| formula | space group | case | method | remark | result | observed |
|---|---|---|---|---|---|---|
| Zn3InAlO6 | R3m | - | r2SCAN | - | hole mass (harmonic mean over directions) 1.173 m_e | - |
| Co6Pa8Th | R-3 | - | r2SCAN | - | density 13.88 g/cm³; energy above competing phases 52 meV/atom; cohesive energy 5.82 eV/atom; states at Fermi level 1.07 per eV per atom | - |
| covellite CuS | P63/mmc | neutral Cu vacancy (4-fold site), 36-atom cell, Cu-rich | PET-MAD-S 1.6 (machine-learned potential) | - | defect formation energy 1.01 eV | - |
| Ba2CuTeO6 | C2/m | - | r2SCAN | - | net moment 0.00 μB/atom | - |
| Na2Ba2OTe2 | Pccm | - | r2SCAN+rVV10 | - | net moment 0.00 μB/atom | - |
| AcOBr | P4/nmm | - | r2SCAN+rVV10 | without LO-TO splitting | top optical phonon 432 cm-1 | - |
| GaPtLa | Pnma | - | r2SCAN | - | net moment 0.00 μB/atom | - |
| HgAuCs3 | R3c | - | r2SCAN | - | energy of formation -0.21 eV/atom | - |
| Ir2Eu | P63/mmc | - | r2SCAN | - | energy of formation -0.57 eV/atom | - |
| PtSrH2 | R-3m | - | HSE06 | - | energy of formation -0.66 eV/atom | - |
| NbKTe2 | P63/mmc | - | PBEsol | - | net moment 0.00 μB/atom | - |
| FeLu2C4 | Ibam | - | r2SCAN | - | density 8.96 g/cm³; energy above competing phases 5 meV/atom; cohesive energy 6.60 eV/atom; states at Fermi level 0.06 per eV per atom | - |
| AlRu | Pm-3m | cell parameters taken from RuSi | PW91 | - | density of states within about 0.2 eV of the Fermi level 0.748 states/eV per atom; mean Fermi velocity 5.827 10⁵ m/s | - |
| Lu | P63/mmc | - | LDA | - | volume 26.0 Å³/atom | volume = 29.50 Å³/atom (diffraction) |
| Li3Pt | P63/mmc | - | r2SCAN | - | density 6.38 g/cm³; energy above competing phases 44 meV/atom; cohesive energy 3.00 eV/atom; states at Fermi level 0.21 per eV per atom | - |
| Zn3CdSe4 | Cm | - | WC | - | energy of formation -0.58 eV/atom | - |